{"formula": "Ti2SbSe6", "sg": "C2/m", "xc": "r2SCAN+rVV10", "second-order elastic constant C46 [GPa]": 17.6}
{"formula": "As₂Se₃", "sg": "No. 2", "xc": "r2SCAN+rVV10", "average QTAIM atomic volume of As [Å³]": 23.1, "average QTAIM atomic volume of Se [Å³]": 30.8}
{"formula": "Bi₂CuInSe₅", "sg": "No. 36", "xc": "r2SCAN+rVV10", "electron band mass [m0]": 0.20}
{"formula": "CuP₃O₈", "sg": "No. 12", "xc": "r2SCAN", "convex hull distance ΔE_hull [meV atom⁻¹]": 77, "cohesive energy of the solid [eV/atom]": 4.97, "D_calc [g/cm3]": 3.23}
{"formula": "PdAuSnBi", "sg": "No. 156", "xc": "PET-MAD-S 1.6 (machine-learned potential)", "elastic tensor component C44 [GPa]": 16.57, "Hill-averaged Poisson ratio": 0.415, "longitudinal sound velocity vl (polycrystalline) [km/s]": 2.907, "aggregate shear-wave velocity VS [km/s]": 1.107, "elastic-constant Debye temperature TD [K]": 131.4}
{"formula": "SrCu", "sg": "No. 62", "xc": "r2SCAN", "plasma frequency [eV]": 3.77, "√⟨v_F²⟩ [×10⁵ m/s]": 5.36, "resistivity–mean free path product (ρλ) [×10⁻¹⁶ Ω m²]": 19.6, "min. plasma freq. [eV]": 3.18, "largest principal value of ωp [eV]": 4.18, "product of resistivity and electron mean free path along the most favourable axis [×10⁻¹⁶ Ω m²]": 16.0}
{"formula": "chalcopyrite AgInTe₂", "case": "at a pressure of 2 GPa", "xc": "PBEsol", "remark": "without LO-TO splitting", "top zone-centre optical mode [1/cm]": 177, "experiment": "AgInTe2 (I-42d) at ambient pressure: highest zone-centre phonon = 168 cm⁻¹ (far-infrared reflectivity)"}
{"formula": "6H hexagonal perovskite Ba₃Cr₂MoO₉", "xc": "r2SCAN+U", "net spin moment [μB per atom]": 0.00}
{"formula": "V8WMo4", "sg": "Cm", "xc": "r2SCAN", "DOS(EF) (with SOC) [per eV per atom]": 0.93}
{"formula": "ordered In₀.₁₂₅Ga₀.₈₇₅As", "sg": "No. 216", "case": "interstitial H atom, in the growth limit that most favours this defect", "xc": "r2SCAN with HSE06 band edges", "formation energy at the VBM for charge state +1 [eV]": 1.42, "formation energy at the VBM for charge state -1 [eV]": 2.94}
{"formula": "TaRuCoAl", "sg": "No. 47", "xc": "HSE06", "net spin moment [μB per atom]": 0.27}
{"formula": "geikielite (MgTiO₃)", "xc": "r2SCAN with HSE06 band edges", "remark": "only lower bounds", "p-type limit of EF − EV [eV]": 2.11, "EC − EF at the n-type dopability limit [eV]": 0.26}
{"formula": "MgSb2O6", "sg": "P42/mnm", "case": "O 1s core level, reference: IrO2, in space group 136", "xc": "r2SCAN", "core-level binding energy referenced to the VBM [eV]": 528.84, "core-electron binding energy shift (ΔCEBE) [eV]": -1.16, "initial-state contribution to the core-level shift [eV]": -3.02, "final-state contribution to the CLS [eV]": 1.86}
{"formula": "Mn₂Te", "sg": "No. 63", "xc": "HISS", "remark": "not the ground state", "net spin moment [μB per atom]": 2.61}
{"formula": "Sc₅Ge₃", "sg": "No. 193", "case": "Ti substituting for Sc (8-fold site), substitution level 1/20", "xc": "optB88-vdW", "remark": "doubtful: it includes the strain energy of another functional's geometry", "energy of substitution [eV]": 0.55}
{"formula": "Ca2GaSbO6", "sg": "P21/c", "case": "at 600 K", "xc": "r2SCAN", "third- to second-order force ratio F3/F2 in percent at classical thermal displacements": 21, "4ph percentage of the scattering rate of heat-carrying modes": 14, "tunnelling contribution as a percentage of thermal conductivity": 24}